M-TaYO4 | PET-OMAD-S (machine-learned potential) | mean linear expansion coefficient α at 300 K: 7.246 ×10⁻⁶ K⁻¹ | heat-capacity-weighted average of the mode Grüneisen parameters at 300 K: 1.299 | C_P(T = 300 K): 115.50 J/(mol K) | entropy at 298.15 K: 116.04 J/(mol K) [experiment: linear thermal expansion coefficient 10 10⁻⁶/K (polycrystal, 298 to 1673 K, push-rod dilatometry); TaYO4 (M' monoclinic, P2/c): standard entropy 115.6 J/(mol K) (powder, 298 K, cryogenic heat capacity measurements)]
Ga5CuBa2 (space group Cmcm) | r²SCAN | distance to the convex hull: 97 meV/atom | cohesive energy: 3.16 eV/atom | electronic DOS g(E_F): 0.39 per eV per atom | Sommerfeld constant without mass enhancement: 7.36 mJ/(mol K²) | mass density: 5.71 g/cm³
Co3Si (space group Fm-3m) | PBEsol+DMFT | Sommerfeld coefficient: 96.96 mJ/(mol K²)
Zr2Ti (space group P6/mmm) | PBEsol+DMFT | Sommerfeld coefficient: 9.894 mJ/(mol K²)
La2Au2Zn3 (space group C2/m) | r²SCAN | distance to the convex hull: 50 meV/atom | cohesive energy: 3.33 eV/atom | electronic DOS g(E_F): 0.51 per eV per atom | Sommerfeld constant without mass enhancement: 8.47 mJ/(mol K²) | mass density: 9.42 g/cm³ | E_form (SOC): -0.614 eV/atom
Al3Cu3Zr2Sc (space group Amm2) | r²SCAN | distance to the convex hull: 0.0 meV/atom | cohesive energy: 4.69 eV/atom | electronic DOS g(E_F): 0.52 per eV per atom | Sommerfeld constant without mass enhancement: 11.07 mJ/(mol K²) | mass density: 5.58 g/cm³
RuCoNi (space group C2/m), (100) surface, 5.2 Å film | PBEsol+DMFT | Sommerfeld coefficient: 39.78 mJ/(mol K²)
AlCo2 (space group Cmmm), (1 0 0) facet, 8.0 Å thick layer | PBEsol+DMFT | Sommerfeld coefficient: 52.95 mJ/(mol K²)
GaPdRuMn (space group F-43m) | r²SCAN | distance to the convex hull: 43 meV/atom | cohesive energy: 4.55 eV/atom | electronic DOS g(E_F): 0.54 per eV per atom | Sommerfeld constant without mass enhancement: 5.12 mJ/(mol K²) | mass density: 9.89 g/cm³
Ag4Mg3Sc2 (space group P-3m1) | r²SCAN | distance to the convex hull: 30 meV/atom | cohesive energy: 2.95 eV/atom | electronic DOS g(E_F): 0.57 per eV per atom | Sommerfeld constant without mass enhancement: 12.15 mJ/(mol K²) | mass density: 5.67 g/cm³
Nb3Si2 (space group P4/mbm) | r²SCAN | equilibrium volume at 300 K: 15.99 Å³/atom | mass density at 300 K: 6.95 g/cm³ | static-lattice bulk modulus: 202 GPa | inverse compressibility at 0 K: 199 GPa | inverse compressibility at 300 K: 196 GPa | constant-pressure heat capacity at 300 K: 112.5 J/(mol K)
V2AlN (space group R-3m), (11-20) surface, 5.7 Å film | PBEsol+DMFT | Sommerfeld coefficient: 10.652 mJ/(mol K²)
Pd20Y3P6 (space group Fm-3m) | r²SCAN | distance to the convex hull: 0.0 meV/atom | cohesive energy: 4.72 eV/atom | electronic DOS g(E_F): 0.43 per eV per atom | Sommerfeld constant without mass enhancement: 29.3 mJ/(mol K²) | mass density: 9.47 g/cm³
K2PtCl6-type Rb2TeCl6 | r2SCAN+rVV10 | vibrational entropy S_vib at T = 50 K: 85.5 J/(mol K) | vibrational entropy S_vib at T = 100 K: 185.4 J/(mol K) | vibrational entropy S_vib at T = 200 K: 317.7 J/(mol K) | vibrational entropy S_vib at T = 298 K: 402.3 J/(mol K) | vibrational entropy S_vib at T = 600 K: 556.2 J/(mol K) | vibrational entropy S_vib at T = 1000 K: 670.5 J/(mol K)
Bi2ZnY6 (space group P-62m) | r2SCAN+rVV10 | distance to the convex hull: 0.0 meV/atom | cohesive energy: 4.29 eV/atom | electronic DOS g(E_F): 0.38 per eV per atom | Sommerfeld constant without mass enhancement: 8.10 mJ/(mol K²) | mass density: 6.57 g/cm³ | E_form (SOC): -0.622 eV/atom
hexagonal VB2 | r2SCAN with the coupling to phonons | Sommerfeld constant γ from r2SCAN: 3.79 mJ/(mol K²) [experiment: Sommerfeld coefficient 4.74 mJ/(mol K²)]
AlCrZrC (space group P-6m2), (11-20) facet, 4.6 Å thick layer | PBEsol+DMFT | Sommerfeld coefficient: 4.416 mJ/(mol K²)
Al2Cs3F9 (space group P63/mmc) | r²SCAN | Cv (T = 50 K): 95 J/(mol K) | Cv (T = 100 K): 167 J/(mol K) | Cv (T = 200 K): 251 J/(mol K) | Cv (T = 298 K): 291 J/(mol K) | Cv (T = 600 K): 332 J/(mol K) | Cv (T = 1000 K): 343 J/(mol K)
AlY2Mg (space group Fm-3m) | PET-OMAD-S (machine-learned potential) | minimum optical phonon frequency ω_min at the Γ point (imaginary modes negative): 151.6 1/cm | mean linear expansion coefficient α at 300 K: 13.84 ×10⁻⁶ K⁻¹ | heat-capacity-weighted average of the mode Grüneisen parameters at 300 K: 1.307 | C_P(T = 300 K): 95.68 J/(mol K) | entropy at 298.15 K: 137.04 J/(mol K)
Rh3MgB (space group P63/mmc) | r²SCAN | distance to the convex hull: 66 meV/atom | cohesive energy: 5.24 eV/atom | electronic DOS g(E_F): 0.82 per eV per atom | Sommerfeld constant without mass enhancement: 9.65 mJ/(mol K²) | mass density: 8.63 g/cm³
Zn2Pt2Pd3 (space group C2/m) | r²SCAN | distance to the convex hull: 49 meV/atom | cohesive energy: 4.17 eV/atom | electronic DOS g(E_F): 0.54 per eV per atom | Sommerfeld constant without mass enhancement: 8.96 mJ/(mol K²) | mass density: 13.69 g/cm³ | E_form (SOC): -0.357 eV/atom
BiHf2P (space group R3m) | r²SCAN | distance to the convex hull: 50 meV/atom | cohesive energy: 5.46 eV/atom | electronic DOS g(E_F): 0.09 per eV per atom | Sommerfeld constant without mass enhancement: 0.84 mJ/(mol K²) | mass density: 11.64 g/cm³ | E_form (SOC): -0.854 eV/atom
AgCr2Te4 (space group Fd-3m) | r2SCAN+rVV10 | distance to the convex hull: 0.0 meV/atom | cohesive energy: 3.32 eV/atom | electronic DOS g(E_F): 0.37 per eV per atom | Sommerfeld constant without mass enhancement: 6.09 mJ/(mol K²) | mass density: 6.44 g/cm³ | E_form (SOC): -0.364 eV/atom
Ta2RuPt (space group Cmmm), +1.6% uniaxial strain along [001], other dimensions held | PBEsol+DMFT | Sommerfeld coefficient: 5.140 mJ/(mol K²)
Sr2SbF (space group Cmcm) | PET-MAD, harmonic, at constant volume, on a structure that the potential relaxed and DFT didn't | lattice specific heat C_v at 298 K (harmonic phonons, ML potential): 95.2 J/(mol K)
Ca3Rh6P5 (space group Pmmn) | r²SCAN | distance to the convex hull: 54 meV/atom | cohesive energy: 5.04 eV/atom | electronic DOS g(E_F): 0.50 per eV per atom | Sommerfeld constant without mass enhancement: 16.5 mJ/(mol K²) | mass density: 6.49 g/cm³
V4Fe5Ga (space group P4/mmm) | PBEsol+DMFT | Sommerfeld coefficient: 82.79 mJ/(mol K²)
InAuCa (space group Pnma) | r²SCAN | vibrational entropy S_vib at T = 50 K: 22.5 J/(mol K) | vibrational entropy S_vib at T = 100 K: 56.4 J/(mol K) | vibrational entropy S_vib at T = 200 K: 102.3 J/(mol K) | vibrational entropy S_vib at T = 298 K: 131.1 J/(mol K) | vibrational entropy S_vib at T = 600 K: 182.7 J/(mol K) | vibrational entropy S_vib at T = 1000 K: 220.8 J/(mol K)
CaRh2Ge2 (space group I4/mmm) | r²SCAN | Cv (T = 50 K): 29.0 J/(mol K) | Cv (T = 100 K): 75.0 J/(mol K) | Cv (T = 200 K): 108.0 J/(mol K) | Cv (T = 298 K): 116.5 J/(mol K) | Cv (T = 600 K): 122.5 J/(mol K) | Cv (T = 1000 K): 124.0 J/(mol K)
KIO3 (space group R3c) | r²SCAN | Cv (T = 50 K): 38.0 J/(mol K) | Cv (T = 100 K): 65.5 J/(mol K) | Cv (T = 200 K): 90.0 J/(mol K) | Cv (T = 298 K): 102.0 J/(mol K) | Cv (T = 600 K): 117.0 J/(mol K) | Cv (T = 1000 K): 121.5 J/(mol K) [experiment: KIO3 (P1): heat capacity 106 J/(mol K) (298.15 K, evaluated compilation)]
Pd4CaSr2Ge3 (space group P-4m2) | r²SCAN | distance to the convex hull: 67 meV/atom | cohesive energy: 4.10 eV/atom | electronic DOS g(E_F): 0.51 per eV per atom | Sommerfeld constant without mass enhancement: 12.1 mJ/(mol K²) | mass density: 6.76 g/cm³
Hf5Co6Al (space group Immm) | r²SCAN | distance to the convex hull: 26 meV/atom | cohesive energy: 5.75 eV/atom | electronic DOS g(E_F): 0.32 per eV per atom | Sommerfeld constant without mass enhancement: 9.1 mJ/(mol K²) | mass density: 11.58 g/cm³ | E_form (SOC): -0.442 eV/atom